DFT-r2SCAN predicts that Pd₃Se₈Ta₂ in No. 55 has a modulus of elasticity in shear of 17.0 GPa, a Young modulus of 41.6 GPa, a Poisson's ratio of 0.22, a ρ of 7.12 g cm⁻³, a hydrostatic bulk modulus of 21.5 GPa and a universal anisotropy index A^U of 2.6.

Experiment gives MgSe (Fm-3m) a bulk modulus of 62.8 GPa (powder, energy-dispersive X-ray diffraction under pressure). Experiment gives MgSe (phase not stated) a density of 4.268 g/cm³. r2SCAN+rVV10 predicts that MgSe in Pm-3n has a modulus of elasticity in shear of 9.4 GPa, a Young modulus of 26.2 GPa, a Poisson's ratio of 0.39, a ρ of 2.67 g cm⁻³, a hydrostatic bulk modulus of 40.0 GPa and a universal anisotropy index A^U of 3.1.

r2SCAN+U gives Ag₃MnO₈P₂ in No. 2 a modulus of elasticity in shear of 32.8 GPa, a Young modulus of 88.3 GPa, a Poisson's ratio of 0.34, a ρ of 5.54 g cm⁻³, a hydrostatic bulk modulus of 92.6 GPa and a universal anisotropy index A^U of 0.60.

r2SCAN+U predicts that F₆In₂MgV in No. 225 has a modulus of elasticity in shear of 30.4 GPa, a Young modulus of 80.7 GPa, a Poisson's ratio of 0.33, a ρ of 4.95 g cm⁻³, a hydrostatic bulk modulus of 79.0 GPa and a universal anisotropy index A^U of 0.49.

DFT-r2SCAN gives N₂ScTa in No. 194 a modulus of elasticity in shear of 212 GPa and a Young modulus of 512 GPa.

r2SCAN+rVV10 predicts that LiTe₄Y₃ in No. 139 has a modulus of elasticity in shear of 32 GPa and a Young modulus of 82 GPa.

DFT-r2SCAN gives FeMn₃ in No. 139 a modulus of elasticity in shear of 70.8 GPa, a Young modulus of 172 GPa, a Poisson's ratio of 0.22, a ρ of 6.86 g cm⁻³, a hydrostatic bulk modulus of 101 GPa and a universal anisotropy index A^U of 1.2.

r2SCAN+rVV10 gives C₂H₈Li₂N₁₀O₃ in No. 2 a modulus of elasticity in shear of 12.3 GPa, a Young modulus of 32.5 GPa, a Poisson's ratio of 0.32, a ρ of 1.73 g cm⁻³, a hydrostatic bulk modulus of 26.8 GPa and a universal anisotropy index A^U of 2.0.

DFT-r2SCAN gives Au₇Cr in No. 225 a modulus of elasticity in shear of 25.8 GPa, a Young modulus of 73.2 GPa, a Poisson's ratio of 0.42, a ρ of 17.1 g cm⁻³, a hydrostatic bulk modulus of 146 GPa and a universal anisotropy index A^U of 0.96.

r2SCAN+U predicts that ordered Mg₀.₇₅Cd₀.₂₅VF₄ in No. 44 has a modulus of elasticity in shear of 34 GPa and a Young modulus of 92 GPa.

r2SCAN+U predicts that dicobalt diphosphate (Co₂P₂O₇) in No. 2 has a modulus of elasticity in shear of 57.6 GPa, a Young modulus of 152 GPa, a Poisson's ratio of 0.32, a ρ of 4.07 g cm⁻³, a hydrostatic bulk modulus of 138 GPa and a universal anisotropy index A^U of 0.99.

DFT-r2SCAN gives As₄Fe₃Mn in No. 6 a modulus of elasticity in shear of 70 GPa and a Young modulus of 161 GPa.

DFT-r2SCAN gives ordered Ba₀.₅Sr₀.₅Ni₂Sn in No. 187 a modulus of elasticity in shear of 28.5 GPa, a Young modulus of 74.8 GPa, a Poisson's ratio of 0.31, a ρ of 6.46 g cm⁻³, a hydrostatic bulk modulus of 62.8 GPa and a universal anisotropy index A^U of 2.2.

DFT-r2SCAN predicts that BaO₈PtV₂ in No. 147 has a modulus of elasticity in shear of 32.1 GPa, a Young modulus of 76.6 GPa, a Poisson's ratio of 0.19, a ρ of 5.39 g cm⁻³, a hydrostatic bulk modulus of 40.7 GPa and a universal anisotropy index A^U of 0.79.

r2SCAN+rVV10 predicts that silver(I) selenate (Ag₂SeO₄) in No. 70 has a modulus of elasticity in shear of 10 GPa and a Young modulus of 30 GPa.

DFT-r2SCAN predicts that GaMgPt in No. 189 has a modulus of elasticity in shear of 26.6 GPa, a Young modulus of 74.1 GPa, a Poisson's ratio of 0.39, a ρ of 9.50 g cm⁻³, a hydrostatic bulk modulus of 109 GPa and a universal anisotropy index A^U of 4.7.

DFT-r2SCAN gives LaMg5Sb9Se9S11 in Cm a modulus of elasticity in shear of 9 GPa and a Young modulus of 23 GPa.

DFT-r2SCAN gives SrPt2B2C in I4/mmm a modulus of elasticity in shear of 76.7 GPa, a Young modulus of 201 GPa, a Poisson's ratio of 0.31, a ρ of 10.5 g cm⁻³, a hydrostatic bulk modulus of 179 GPa and a universal anisotropy index A^U of 0.75.

r2SCAN+rVV10 gives Co₂GeSe in No. 26 a modulus of elasticity in shear of 64 GPa and a Young modulus of 163 GPa.

DFT-r2SCAN predicts that Ba₃In₄Ni₄ in No. 217 has a modulus of elasticity in shear of 25.5 GPa, a Young modulus of 66.4 GPa, a Poisson's ratio of 0.30, a ρ of 6.89 g cm⁻³, a hydrostatic bulk modulus of 55.9 GPa and a universal anisotropy index A^U of 0.39.

DFT-r2SCAN predicts that SrAl2Sb2O7 in R32 has a modulus of elasticity in shear of 27.5 GPa, a Young modulus of 72.2 GPa, a Poisson's ratio of 0.31, a ρ of 4.26 g cm⁻³, a hydrostatic bulk modulus of 63.1 GPa and a universal anisotropy index A^U of 0.96.

r2SCAN+U gives Ca₂CrO₆Ta in No. 14 a modulus of elasticity in shear of 106 GPa, a Young modulus of 268 GPa, a Poisson's ratio of 0.26, a ρ of 5.92 g cm⁻³, a hydrostatic bulk modulus of 185 GPa and a universal anisotropy index A^U of 0.10.

r2SCAN+U gives CrMg₃₀NiO₃₂ in No. 123 a modulus of elasticity in shear of 111 GPa and a Young modulus of 273 GPa.

DFT-r2SCAN predicts that Ga₄Pr in No. 74 has a modulus of elasticity in shear of 38 GPa and a Young modulus of 97 GPa.

r2SCAN+D4 gives ScTe₂ in No. 164 a modulus of elasticity in shear of 5 GPa and a Young modulus of 14 GPa.

DFT-r2SCAN predicts that IrLa₂Zn₂ in No. 12 has a modulus of elasticity in shear of 20.7 GPa, a Young modulus of 55.9 GPa, a Poisson's ratio of 0.35, a ρ of 8.39 g cm⁻³, a hydrostatic bulk modulus of 61.4 GPa and a universal anisotropy index A^U of 0.57.

DFT-r2SCAN gives PtAuZn2 in Pmmm a modulus of elasticity in shear of 45.1 GPa, a Young modulus of 124 GPa, a Poisson's ratio of 0.37, a ρ of 14.6 g cm⁻³, a hydrostatic bulk modulus of 164 GPa and a universal anisotropy index A^U of 0.52.

Experimentally, VC (Fm-3m) has a shear modulus of 157 GPa (298 K) and a Young's modulus of 422 GPa. DFT-r2SCAN predicts that rock-salt VC in Fm-3m has a modulus of elasticity in shear of 229 GPa and a Young modulus of 555 GPa.

DFT-r2SCAN predicts that CsB3H8 in Cmcm has a modulus of elasticity in shear of 5.8 GPa, a Young modulus of 14.7 GPa, a Poisson's ratio of 0.27, a ρ of 2.06 g cm⁻³, a hydrostatic bulk modulus of 10.9 GPa and a universal anisotropy index A^U of 2.2.

r2SCAN+rVV10 predicts that calcium nitride bromide (Ca₂NBr) in No. 166 has a modulus of elasticity in shear of 42 GPa and a Young modulus of 104 GPa.

DFT-r2SCAN gives ordered Mg₀.₃Zn₀.₇F₂ in No. 10 a modulus of elasticity in shear of 42 GPa and a Young modulus of 112 GPa.

DFT-r2SCAN predicts that Mg₂Pt₃Sc₂ in No. 166 has a modulus of elasticity in shear of 41.9 GPa, a Young modulus of 111 GPa, a Poisson's ratio of 0.33, a ρ of 9.28 g cm⁻³, a hydrostatic bulk modulus of 108 GPa and a universal anisotropy index A^U of 0.32.